First-principles data

r2SCAN predicts that NaNO2 (space group Imm2) has a refractive indices for light polarised (along a) of 1.348, a refractive indices for light polarised (along b) of 1.636 and a refractive indices for light polarised (along c) of 1.439. In the lab, it shows a refractive index of 1.3531 (single crystal, at 435.8 nm, least principal value) and a refractive index of 1.4125 (single crystal, along c, minimum deviation).
r2SCAN predicts that ordered Hg0.25Zn0.75Te (space group #31) has a refractive indices for light polarised (along a) of 2.925, a refractive indices for light polarised (along b) of 2.902 and a refractive indices for light polarised (along c) of 2.944.
r2SCAN predicts that La6MgSn2S14 (space group P3) has a refractive indices for light polarised (across c) of 2.531 and a refractive indices for light polarised (along c) of 2.552.
r2SCAN predicts that BaOSb2Sr3 (space group #107) has a refractive indices for light polarised (across c) of 2.753 and a refractive indices for light polarised (along c) of 2.641.
r2SCAN gives Ca5Ga6O14 (space group #36) a refractive indices for light polarised (along a) of 1.800, a refractive indices for light polarised (along b) of 1.795 and a refractive indices for light polarised (along c) of 1.796.
r2SCAN and r2SCAN+rVV10 predicts that Au2Se4SnSr (space group #23) has a refractive indices for light polarised (along a) of 2.978, a refractive indices for light polarised (along b) of 2.469 and a refractive indices for light polarised (along c) of 2.770.
r2SCAN and r2SCAN+rVV10 gives AsK (space group #19) a refractive indices for light polarised (along a) of 3.021, a refractive indices for light polarised (along b) of 2.293 and a refractive indices for light polarised (along c) of 2.277.
r2SCAN gives AgGa5S4Se4 (space group #111) a refractive indices for light polarised (across c) of 2.510 and a refractive indices for light polarised (along c) of 2.498.
r2SCAN predicts that Ag2SiTe2Se (space group Cmc21) has a refractive indices for light polarised (along a) of 3.127, a refractive indices for light polarised (along b) of 2.983 and a refractive indices for light polarised (along c) of 3.234.